Computed values

| Crystal | Symmetry | Case | Theory | Remark | Result | expt. |
|---|---|---|---|---|---|---|
| Pd₁₂CuAu₆ | R3̄ | - | r2SCAN | - | field gradient Vzz (Cu) 0.25 ×10²¹ V/m²; field gradient's asymmetry (Cu) 0.00; quadrupole coupling size (Cu) 1.32 MHz; highest NQR line (Cu) 0.661 MHz | - |
| MAX-phase Zr₂InN | - | ε = +1.5% along [0001], all other strain components zero | r2SCAN | - | lowest optical phonon at the zone centre (negative if imaginary) 62.71 cm⁻¹ | - |
| Mg5Te4S | I-4 | - | HSE06 | - | calculated band gap 3.30 eV | - |
| ZnAlF₅ | Immm | - | r2SCAN | - | electrons per atom (filled shells, Zn 3d) 10; band centre from the valence band top (filled shells, Zn 3d) -2.55 eV; electrons per atom (filled shells, Al 3p) 0.5; band centre from the valence band top (filled shells, Al 3p) -3.80 eV; electrons per atom (filled shells, F 2p) 5.7; band centre from the valence band top (filled shells, F 2p) -2.29 eV | - |
| RhAuZn6 | Fmmm | - | r2SCAN | - | width of hyperbolic range 0.00 eV; mean interband ε2 from 800 to 2500 nm 43 | - |
| zinc-blende InAs | F4̄3m | - | AFQMC on cohesion (with the RPA's size correction) | - | cohesive energy by AFQMC 3.11 eV per atom; share of the cohesive energy that comes from correlation 50.5 % | cohesive energy 549 kJ/mol (zinc blende) |
| GeSi7C8 | P-3m1 | - | r2SCAN | - | volume 10.6 Å³ per atom | - |
| LiFeO₂ | P4₁2₁2 | - | r2SCAN+U | - | formation energy -1.92 eV per atom | LiFeO2 (alloy, Fm-3m): formation enthalpy -1.945 eV/atom (solution calorimetry) |
| MgTe (101̄0)/MoSe₂ (0001) | - | - | r2SCAN+rVV10 | - | work of separation 0.208 J/m²; shortest distance across 3.38 Å; interface dipole 0.377 eV | - |
| Sr₂NbN₃ | C2/c | hydrogen interstitial (Hᵢ), under the most favorable growth conditions for the defect | r2SCAN with HSE06 band edges | - | formation energy with Fermi level at valence band top (charge +1) -1.15 eV; formation energy with Fermi level at valence band top (charge -1) 3.36 eV | - |
| Na₂CaPbBr₆ | R3 | - | r2SCAN+rVV10 | - | mean Bader charge (Na) 0.87 e; mean Bader charge (Ca) 1.57 e; mean Bader charge (Pb) 1.23 e; mean Bader charge (Br) -0.76 e | - |
| Sc₃RhAl₃Si₂ | P6̄2m | - | r2SCAN | - | wavelength (dip in reflectance) 530 nm; reflectance (dip in reflectance) 45 % | - |
| Fd-3m YPt2(100) on Pa-3 RuS2(100) | - | - | r2SCAN+rVV10 with HSE06 band edges | this method failed a lab check: a barrier's change between two metals on one substrate | electron barrier 0.240 eV; hole barrier 1.51 eV | - |
| Ca₆Zn₅Ga | Cmmm | - | r2SCAN+SOC | - | density of states within about 0.4 eV of the Fermi level 0.572 states/eV per atom | - |
| TbNiSb₂ | P4/nmm | - | r2SCAN | - | unscreened plasma energy of free electrons 4.21 eV; least unscreened plasma energy over polarisations 2.53 eV; lowest plasmon 16.19 eV; plasmonic quality −ε1/ε2 at 633 nm 0.18; sunlight absorbed by an opaque piece 40 %; daylight through a 10 nm film 36 % | - |
| Sr2IrB10 | Pbam | - | r2SCAN | - | mean interband ε2 from 800 to 2500 nm 8.5 | - |
| B₂TeO₅ | C2/c | - | r2SCAN+rVV10 | - | exfoliation energy 16.2 meV/Å²; exfoliation energy 46 meV/atom; layer ionisation energy 7.72 eV | - |
| Ag₅Zn₂Al₂ | P1̄ | - | r2SCAN | - | elastic constant (C45) -5.1 GPa; elastic constant (C56) 13.6 GPa | - |
| CuAuIn₂S₄ | Fmm2 | - | r2SCAN | signs depend on the cell's orientation | piezoelectric strain coefficient (d15) -14.6 pC/N; piezoelectric strain coefficient (d24) 1.7 pC/N; piezoelectric strain coefficient (d31) -0.8 pC/N; piezoelectric strain coefficient (d32) 0.5 pC/N; piezoelectric strain coefficient (d33) -7.7 pC/N | - |
| Zr5RuSb3 | P63/mcm | - | r2SCAN | - | colour CIELAB (L*) 78; colour CIELAB (a*) 0.00; colour CIELAB (b*) 2; colour CIELAB (C*) 2 | - |
| PdPtTeO₆ | P3̄1c | for T = 600 K | r2SCAN | - | lattice thermal conductivity within one 100 nm grain (a) 6.0 W/(m K); lattice thermal conductivity within one 100 nm grain (b) 6.0 W/(m K); lattice thermal conductivity within one 100 nm grain (c) 3.0 W/(m K) | - |
| Ca₂Sb₂S₅ | P2₁/c | substitutional lanthanum impurity at the calcium site (La(Ca)), site 4e, (x, y, z) = (0.33, 0.23, 0.17), μ limit with the lowest defect E_form | r2SCAN+rVV10 with HSE06 band edges | further charges may be stable | formation energy with Fermi level in mid gap 0.23 eV | - |
| C26H16CuN4O4 | P-1 | - | r2SCAN+rVV10 | - | electron mass (at 4° from [1−10]) 9.0 m_e | - |
| Ca₄Ni₅Te₃O₁₈ | C2/c | - | r2SCAN+U | - | energy above hull 78 meV/atom; density 5.11 g/cm³; formation energy with spin-orbit coupling -1.830 eV/atom | - |